orthorhombic NaBeVS3 in Cmcm; r²SCAN; distance to the next valence band of its spin: 0.17 eV
orthorhombic sodium niobate in Pnma; r2SCAN shifted to the HSE06 gap; refractive index at long wavelengths: 2.23; electronic permittivity: 4.99; refractive index at 589 nm: 2.34; birefringence at long wavelengths: 0.011; birefringence at 589 nm: 0.015; Abbe number: 16
monoclinic I2Br in C2, ε_[010] = +3%, uniaxial; HSE06+D3 (remark: doubtful: it relaxed to a cell whose proportions differ from the given one's by over 8%); lowest optical phonon at the zone centre (negative if imaginary): 19.07 cm⁻¹
orthorhombic Sc8IrIn2 in Immm; r²SCAN; electrons per atom (filled shells, Sc 3d): 1.8; band centre from the Fermi level (filled shells, Sc 3d): -1.51 eV; electrons per atom (filled shells, Ir 5d): 8.0; band centre from the Fermi level (filled shells, Ir 5d): -3.37 eV; electrons per atom (filled shells, In 5s): 1.2; band centre from the Fermi level (filled shells, In 5s): -6.08 eV
hexagonal HfBeSi in P6_3/mmc; r²SCAN; mean energy of a set of vacancies: 1.99 eV
interface between TiSi and AlN(10-10); r2SCAN with HSE06 band edges (remark: this method failed its lab check); electron barrier: 2.54 eV; hole barrier: 3.07 eV
MnPt3O6 in Cmmm; r2SCAN+U; largest spin moment within a sphere: 4.29 μB
BeZnSeTe in Pmm2; r2SCAN+D3(BJ); computed band gap: 1.94 eV
monoclinic Na3Y2ScS6 in C2/m; r²SCAN; energy above hull: 8 meV/atom; cohesive energy: 4.86 eV/atom; density: 3.07 g/cm³
Zn4As2Se in Cmcm; r²SCAN; distance to the next valence band: 0.22 eV
monoclinic Pd4Au3Sn2 in C2/m; r²SCAN; mean Bader charge (Pd): -0.20 e; mean Bader charge (Au): -0.30 e; mean Bader charge (Sn): 0.86 e
hexagonal Sc3CoPb3Ge2 in P-62m; r²SCAN; computed band gap: 0.00 eV
orthorhombic potassium aluminate in Pbca, +0.8% equibiaxial strain in (001); DFT-LDA; volume: 13.7 Å³/atom; vs experiment: unstrained KAlO2 (Pbca): volume = 14.35 Å³/atom (diffraction)
monoclinic HfFe2Pd8 in C2/m; r²SCAN; states at the Fermi level per eV per atom of its element (Hf 5d): 0.54; states at the Fermi level per eV per atom of its element (Fe 3d): 0.82; states at the Fermi level per eV per atom of its element (Pd 4d): 0.27
tetragonal Pd8Sb in I4/mmm; r²SCAN; field gradient Vzz (Sb): 2.36 ×10²¹ V/m²; field gradient's asymmetry (Sb): 0.00; quadrupole coupling size (Sb): 31.0 MHz; highest NQR line (Sb): 9.29 MHz
C2/m Ni3Sn4(001) on Amm2 BaTiO3(100); r2SCAN+rVV10 (remark: this method failed a lab check: work of separation); work of separation: 1.41 J/m²